Calculated properties

- cubic BaF2, at a pressure of 8 GPa: GW (G₀W₀@LDA) calculated band gap 10.37 eV; vs lab value: BaF2 (Fm-3m) at ambient pressure: band gap = 10.59 eV
- ordered Mg0.5Hg0.5O in R-3m, no. 166: an optimally tuned hybrid with spin-orbit coupling calculated band gap 3.64 eV
- Cs2LiGaF6 in Fm-3m, no. 225: hybrid DFT (HSE06) calculated band gap 8.42 eV
- ordered In0.5Ga0.5N in P-4m2, no. 115, under uniaxial strain of +2.4% in the [001] direction, other dimensions fixed: GLLB-SC calculated band gap 0.91 eV; vs lab value: In0.5Ga0.5N (alloy, wurtzite, P63mc): band gap = 1.75 eV (film, 295 K, optical absorption)
- Li2SnN2 in P-3m1: DD-RSH-CAM with spin-orbit coupling calculated band gap 3.55 eV
- rhombohedral NaN3, under uniaxial strain of +3% in the [11-20] direction, other dimensions fixed: HSE06@PBE calculated band gap 5.28 eV
- RbFeSeBr2 in Pbcm, no. 57: r²SCAN+rVV10 calculated band gap 1.11 eV
- MgSn2F6 in Pa-3, no. 205: hybrid DFT (HSE06) calculated band gap 5.30 eV
- HfSiC2 in P3m1, no. 156: HSE06@PBE calculated band gap 1.95 eV
- MgCo2AlSe4 in I-4, no. 82: DFT (r2SCAN) calculated band gap 0.49 eV
- Cs2SrV4O12 in P4/mmm, no. 123: r²SCAN+rVV10 calculated band gap 3.02 eV
- MgCdSiS4 in I-4: hybrid DFT (HSE06) calculated band gap 3.57 eV
- RbSn3As3 in Pnma, no. 62: r²SCAN+rVV10 calculated band gap 0.76 eV
- IrSBr in R-3, no. 148: hybrid DFT (HSE06) calculated band gap 2.18 eV
- Ba2SiS4 in Pnma: r²SCANh calculated band gap 4.17 eV
- CuMnBr4 in P2/m, no. 10: r²SCAN+U calculated band gap 0.00 eV
- K2PbO3 in Cmc21: hybrid DFT (HSE06) calculated band gap 2.79 eV
- Al3B2P5O20 in C2: hybrid DFT (HSE06) calculated band gap 8.10 eV
- ordered Ge0.25Si0.75 in P3m1, no. 156: hybrid DFT (HSE06) calculated band gap 0.98 eV
- SrCrHO2 in P3_121, no. 152: DFT (PBE) calculated band gap 0.99 eV
- TaTiO4 in Cmmm, (010) surface, 3.4 Å film: DFT (PBE) calculated band gap 0.27 eV
- LiRuF6 in R-3: hybrid DFT (HSE06) calculated band gap 3.63 eV
- LiSnP in R3m, no. 160: hybrid DFT (HSE06) calculated band gap 1.12 eV
- Ge2SeBr2 in Cm, no. 8: hybrid DFT (HSE06) calculated band gap 1.66 eV
- Li2MgSnTe4 in P2/m: hybrid DFT (HSE06) calculated band gap 0.00 eV
- SnReF6 in Fm-3m, no. 225: DFT (r2SCAN) calculated band gap 2.67 eV
- clausthalite (PbSe), [001] axis strained uniaxially by +3.6%: hybrid DFT (HSE06) calculated band gap 0.79 eV; vs lab value: unstrained PbSe (halite, Fm-3m): band gap = 0.26 eV (298 K)
- rocksalt SrO in Fm-3m, no. 225: GW (G₀W₀@PBE) calculated band gap 4.90 eV; vs lab value: band gap = 5.7 eV
- Sr3Mn4Hg2P6 in C2/m, no. 12: hybrid DFT (HSE06) calculated band gap 0.79 eV
- Lu2C2O7 in C2/m: HSE06@PBE calculated band gap 6.13 eV
- SrEuSe2 in I41/amd: DFT (r2SCAN) calculated band gap 0.00 eV
- CdBeF4 in I4_1/a, no. 88: hybrid DFT (HSE06) calculated band gap 6.99 eV